First-principles data

crystal	space group	system	theory	cell volume per atom [Å3/atom]	measured
YNiZn	#51	-	r²SCAN	17.9	-
Sb2B4O8(C2O4)	#1	-	r²SCAN+rVV10	12.5	-
MgBe3O4	#4	-	r²SCAN	7.8	-
ullmannite-type PdSbSe	-	-	r²SCAN	21.7	volume 21.08 Å³/atom (diffraction)
Nd3ON2	P-3m1	-	r²SCAN	18.8	-
(BixIn1−x)2Se3 (x = 0.861)	#166	substitutionally disordered alloy	r²SCAN+rVV10	28.6	-
InWN3	#122	-	r²SCAN	16.7	-
hexagonal YH3	#165	-	r²SCAN	9.6	volume 9.57 Å³/atom (diffraction)
YFe4Ga	F-43m	-	r²SCAN	15.1	-
SrGeRuO6	#163	-	r²SCAN	13.3	-
AgMg2GaO4	I-42m	-	vdW-DF-cx	13.0	-
YAgTe2	#164	-	r²SCAN	28.9	-
CoGaAl2	Cmcm	-3% biaxial strain in the (010) plane	PET-OMat-S (machine-learned potential)	13.8	-
Mg3VO4	#13	-	r²SCAN+U	9.5	-
Ge2Al3GaO8	#1	-	GGA-PBEsol	13.9	-
AgScSnTe3	#11	-	r²SCAN+rVV10	27.9	-
Rb2NpBr4Cl2	#12	-	r²SCAN+rVV10	33.1	-
Y3SiC	#221	-	OFR2	21.7	-
CuAl4	#166	-	HSE	15.3	-
Pa2SCl8	#12	-	r²SCAN+rVV10	34.4	-
TmGeO	P63mc	-	r²SCAN	16.9	-
MoVSi	#62	-	r²SCAN	13.7	-
BeMgCd2TeSe3	Cm	-	r²SCAN-L	26.5	-
Ga4AsP3	P-43m	-	r²SCANh	20.7	-
KCu4Se3	#123	-	GGA-PBEsol	18.7	-
COS	#160	external pressure of 4.5 GPa	r²SCAN+D3(BJ)	15.9	-
MgCd2ZnTe2S2	#35	-	PET-OMAD-S (machine-learned potential)	27.2	-
wurtz-stannite MgCu2SiS4	-	(100) biaxial strain, ε = +0.75%	MACE-MPA-0+D3(BJ) (machine-learned potential)	18.5	unstrained MgCu2SiS4 (Pmn21): volume 18.83 Å³/atom (293 K, diffraction)
CoSO3·5H2O	#1	-	r²SCAN+rVV10	8.1	-
Ba3Ti2O6	#139	-	r²SCAN	15.7	-
NaLiGe2Br6	#15	-	r²SCAN+rVV10	29.2	-
NaLiGeF6	#149	-	r²SCAN+D3(BJ)	11.8	-